Calculated properties

When MgRh6SiP3 (No. 187) is calculated with DFT (r2SCAN), the absorptive part of the interband relative permittivity at 0.5 eV is 48, the absorptive part of the interband relative permittivity at 0.75 eV is 39, the absorptive part of the interband relative permittivity at 1 eV is 30, the absorptive part of the interband relative permittivity at 1.25 eV is 25, the absorptive part of the interband relative permittivity at 1.5 eV is 19 and the absorptive part of the interband relative permittivity at 2 eV is 19. When TlAlSe2 (No. 140) is calculated with r2SCAN+SOC (remark: The undoped crystal's own electrons and holes change the coefficient by 10 μV/K or more up to 10¹⁸ per cm³ at 600 K and up to 10¹⁹ at 900 K, and the second set's often at heavier doping and lower temperature too. Those values hang on the gap, and on giving electrons and holes the same relaxation time. r2SCAN usually makes a gap too narrow. HSE06 gives these bands a gap of 0.79 eV), the intrinsic electrical conductivity divided by the relaxation time at 600 K is 0.011 ×10¹⁸ per Ω m s and the intrinsic electrical conductivity divided by the relaxation time at 900 K is 0.15 ×10¹⁸ per Ω m s. We ran DFT (r2SCAN) on Nb5RuIr4 (P4/mmm) and found that its mean ε2 over 800–2500 nm (interband only, no Drude term) is 24. When Y4GaI5 (No. 12) is calculated with r2SCAN+rVV10, the I 5p orbital occupancy per atom is 5.3 and the occupied I 5p band center relative to the Fermi level is -4.92 eV. When ZrAgInAl (Pmmm) is calculated with DFT (r2SCAN), the formation energy is -0.3 eV per atom. When CaTl2Se2O8 (No. 166) is calculated with hybrid DFT (HSE06), the formation energy is -1.2 eV per atom. When the V(Sr) defect in SrMgNiH4 (No. 198) (in equilibrium with the competing phases the host would decompose into) is calculated with r2SCAN with HSE06 band edges, the energy of defect formation with the Fermi level at the gap centre is 2.67 eV. When PtSbSe (No. 198) is calculated with r2SCAN+rVV10, the net magnetic moment μ is 0.0 μB per atom. Measurements on GaN (P63mc) find a defect level below the conduction band of 33.21 meV (for O, donor) and a defect level below the conduction band of 33.5 meV (single crystal, for O, donor, two-electron PL spectra). We ran DD-RSH-CAM on the O(N) defect in zinc-blende gallium nitride (remark: further charges may be stable) and found that its (+1/0) thermodynamic transition level above the valence band edge is 3.40 eV and its (+1/0) thermodynamic transition level below the conduction band edge is 0.03 eV. When Hf6AuSn2 (P-62m) is calculated with DFT (r2SCAN), the unscreened Drude plasma frequency ħω_p is 3.65 eV, the minimum Drude plasma frequency over polarization directions is 1.75 eV, the energy of the lowest-lying plasmon is 15.94 eV, the negative of the ratio of the real to the imaginary part of the permittivity at 633 nm is 0.01, the solar absorptance of an opaque sample is 45 % and the luminous transmittance of a 10 nm thick film is 24 %. In experiments on YVO3 (low-temperature perovskite phase (below 75 K), Pnma), the ordered moment is 1.72 μB (single crystal, for V, neutron diffraction magnetic refinement). We ran r2SCAN+U on YVO3 (No. 15) and found that its largest sphere-integrated spin magnetisation is 1.48 μ_B and its energy of the most stable non-altermagnetic spin configuration with respect to the most stable altermagnetic one is -6.1 meV per magnetic atom. We ran DFT (r2SCAN) on Y4CrOS6(0 1 0) surface (No. 31) (terminated by 2 S over Y and YO) and found that its magnetization integrated within the sphere around each topmost Cr atom is 3.20 μ_B. We ran r2SCAN+rVV10 on GeHF5 (No. 9) and found that its VB1–VB2 splitting is 0.22 eV. We ran DFT (r2SCAN) on YMg2Sn3 (No. 65) (remark: metallic, and in good metals electrons carry most of the heat) and found that its ratio of bulk modulus to shear modulus is 3.05, its speed of sound (longitudinal) is 3.82 km s⁻¹, its transverse elastic wave velocity v_t is 1.83 km s⁻¹, its average sound velocity is 2.05 km s⁻¹, its Θ_D is 211 K and its minimum lattice thermal conductivity is 0.50 W/mK. When BaCa3Ni (No. 221) is calculated with DFT (r2SCAN), the rigidity modulus is 12.4 GPa, the tensile modulus is 31.4 GPa, the Poisson's ratio σ is 0.27, the volumetric mass density is 2.81 g/cm³, the B is 22.4 GPa and the A^U is 0.06. When indium oxybromide (InOBr) (No. 59) is calculated with r2SCAN+rVV10, the conduction-band mass along the layers is 0.28 m0, the DOS effective mass m_d* of the conduction band is 0.28 m0, the effective DOS N_c (T = 300 K) is 3.8e+18 per cm³, the energy distance from the lowest conduction band to the next is 2.47 eV, the hole eff. mass is 1.2 m0 and the effective mass of holes within the layers is 0.86 m0. We ran DFT (r2SCAN) on ZnSnP2 (P-4m2) (at 300 K) and found that its lattice contribution to the thermal conductivity along a within one grain of size 100 nm is 15 W/mK, its κ_L ∥ b (within one 100 nm grain) is 15 W/mK and its grain-interior phonon thermal conductivity parallel to c at 100 nm grain size is 12 W/mK. We ran r2SCAN+D3(BJ) on the Si(As) defect in Li4BaAs2 (No. 166) (1 of 14 replaced) and found that its substitution energy is 3.2 eV. We ran r2SCAN+rVV10 with HSE06 band edges on a KHoS2(0001)/Ta3N5(001) heterostructure (remark: 4f levels left out) and found that its hole barrier from KHoS2 into Ta3N5 is 0.390 eV and its electron barrier from Ta3N5 into KHoS2 is 1.34 eV. We ran DFT (r2SCAN) on RhSi4 (No. 152) and found that its stiffness coefficient c11 is 217 GPa, its stiffness coefficient c12 is 102 GPa, its stiffness coefficient c13 is 84.6 GPa, its stiffness coefficient c33 is 283 GPa, its stiffness coefficient c44 is 69.9 GPa and its stiffness coefficient c14 is 6.7 GPa. We ran MACE-MPA-0 (machine-learned potential) on BaCa3Au6Cu2 (R3m) and found that its Voigt–Reuss–Hill shear modulus is 13.56 GPa, its aggregate Young's modulus Y (VRH) is 37.67 GPa, its C11 is 73.51 GPa, its C12 is 51.75 GPa, its C13 is 42.24 GPa and its C33 is 90.61 GPa. We ran r2SCAN+rVV10 with HSE06 band edges on a BiO2(100)/SrCN2(01-12) heterostructure and found that its hole barrier from BiO2 into SrCN2 is -1.71 eV and its electron barrier from SrCN2 into BiO2 is -3.81 eV. When the (30-31) surface of yttrium antimonide (YSb) (No. 187) is calculated with DFT (r2SCAN) (remark: perhaps lowered by a distortion), the surface energy σ is 0.9 J/m^2. We ran DFT (r2SCAN) on La2Ir5Ga4 (Fmmm) and found that its ρλ product along the least favorable axis is 40.4 ×10⁻¹⁶ Ω m². We ran r2SCAN+rVV10 on Fr2KInCl6 (No. 225) and found that its DOS effective mass m_d* of the conduction band is 0.53 m0, its effective DOS N_c (T = 300 K) is 9.7e+18 per cm³, its energy distance from the lowest conduction band to the next is 1.84 eV, its hole eff. mass is 3.3 m0, its m_dh* is 11 m0 and its VB effective density of states at 300 K is 9.5e+20 per cm³. When electron carriers in Ba2Nb2O7 (No. 36) is calculated with r2SCAN+SOC, the (S²σ/τ)_max at T = 300 K is 5.9 ×10¹⁰ W/(m K² s), the (S²σ/τ)_max at T = 600 K is 15 ×10¹⁰ W/(m K² s) and the (S²σ/τ)_max at T = 900 K is 23 ×10¹⁰ W/(m K² s). In the lab, CdO (Fm-3m) shows a bulk modulus of 147 GPa (powder, high-pressure X-ray diffraction). In the lab, CdO (rock-salt, Fm-3m) shows a density of 8.15 g/cm³. We ran DFT (r2SCAN) on cadmium oxide (CdO) (No. 136) and found that its rigidity modulus is 12.0 GPa, its tensile modulus is 34.6 GPa, its Poisson's ratio σ is 0.44, its volumetric mass density is 6.28 g/cm³, its B is 79.7 GPa and its A^U is 3.7. When ZnIn2SnO6 (No. 146) is calculated with r2SCAN+rVV10, the rigidity modulus is 71 GPa and the tensile modulus is 188 GPa. We ran DFT (r2SCAN) on HfTiMnIn (No. 99) and found that its mean Bader atomic volume of hafnium is 17.5 Å3, its mean Bader atomic volume of titanium is 12.2 Å3, its mean Bader atomic volume of manganese is 17.9 Å3 and its mean Bader atomic volume of indium is 24.9 Å3. We ran DFT (r2SCAN) on BaRu(BO3)2 (R-3) and found that its volume is 12 A^3/atom. We ran DFT (r2SCAN) on Ta2CoAl3 (No. 166) and found that its net magnetic moment μ is 0.0 μB per atom. When Ni3PaO6 (No. 146) is calculated with r2SCAN+U shifted to the HSE06 gap, the refractive index in the long-wavelength limit is 2.66, the optical dielectric constant is 7.07, the refractive index at 589 nm is 3.14, the optical birefringence (λ → ∞) is 0.589, the birefringence Δn at 589 nm is 0.848 and the optical absorption edge at 1 μm⁻¹ (direct transitions only) is 1.63 eV.